First-principles data

When ZnS0.5Te0.5 (alloy) is measured, the band gap is 2.36 eV. Calculations on tetragonal Zn2STe (space group #122) with PBEsol yield a calculated band gap of 1.45 eV.
With GAM, we obtain for rhombohedral GaYH6 (space group #166) (in the YRhH6 lattice) a calculated band gap of 0.00 eV.
With HSE06, we obtain for hexagonal Ba(NO2)2·H2O (space group #170) a calculated band gap of 4.36 eV.
With HISS+SOC, we obtain for monoclinic TiSn2Te6 (space group #12) a calculated band gap of 0.00 eV.
Calculations on hexagonal ZnY4N3 (space group #194) with HSE06 yield a calculated band gap of 0.00 eV.
Calculations on trigonal VTiI6 (space group #162) with HSE06 yield a calculated band gap of 1.34 eV.
Calculations on BeTe4SeO10F4 (space group Pm) with HSE06+D3 yield a calculated band gap of 5.00 eV.
In the lab, Nb2Bi2SrO9 (Cmc21) shows a band gap of 3.43 eV (powder, UV-visible absorption edge). Calculations on orthorhombic Nb2Bi2SrO9 (space group #36) with HSE06 yield a calculated band gap of 3.64 eV.
When ZnCs2Ge3Se8 (P212121) is measured, the band gap is 2.31 eV (orthorhombic). With PBE0, we obtain for orthorhombic ZnCs2Ge3Se8 (space group #19) (structure relaxed with r2SCAN+rVV10) a calculated band gap of 3.01 eV.
Calculations on orthorhombic Ti3GeO8 (space group #21) with HSE06 yield a calculated band gap of 3.96 eV.
In experiments on BAs (zincblende, F-43m) at ambient pressure, the band gap is 1.82 eV. Calculations on wurtzite BAs (space group #186) (at a pressure of 12 GPa) with r2SCAN yield a calculated band gap of 1.23 eV.
With r2SCAN+rVV10, we obtain for monoclinic ZrSe2Br2 (space group #12) a calculated band gap of 1.47 eV.
Calculations on PdSbO4 (space group Pnc2) with HSE06 yield a calculated band gap of 1.03 eV.
With HSE06, we obtain for monoclinic SnTl2GeCl6 (space group #8) a calculated band gap of 3.67 eV.
Calculations on Ca3Cu2Ga4 (space group C2/m) with r2SCAN yield a calculated band gap of 0.00 eV.
With HSE06, we obtain for orthorhombic TiHfSr4O8 (space group #65) a calculated band gap of 4.16 eV.